DFT results

cryolite (sodium aluminum fluoride) was studied in revTPSS, where its unit-cell parameter a equals 5.444 Å, its unit cell dimension b equals 5.651 Å, its lattice parameter c equals 9.531 Å and its lattice parameter β equals 124.73 deg. Experiment gives it a = 5.392, b = 5.601, c = 7.756 Å (monoclinic alpha phase, powder, 5 K, P21/n setting, neutron diffraction, on the paper's own axes).